Computed values

copper aluminum iodide CuAlI$_4$ (space group P-42c, tetragonal) by DFT (PBE) -> density 4.19 g/cm³, energy above competing phases -17 meV/atom, cohesive energy 2.55 eV/atom
tungstenite (S$_2$W) (space group P6$_3$/mmc, hexagonal) by r²SCAN+D4 -> exfoliation energy 20.5 meV/Å², exfoliation energy without the dispersion term 3.6 meV/Å²
CaF2-type CoSi$_2$, under an applied pressure of 8 GPa by DFT (PBEsol) -> phonon-limited resistivity at 300 K 8 μΩ cm; vs lab value: CoSi2 (Fm-3m) at ambient pressure: resistivity 15 μΩ cm (single crystal, 298 K, high residual resistivity from defects)
indium gallium nitride InGaN$_2$ (space group I-42d, tetragonal) by HSE06 hybrid DFT -> calculated band gap 1.5 eV; vs lab value: In0.5Ga0.5N (alloy, wurtzite, P63mc): band gap 1.75 eV (film, 295 K, optical absorption)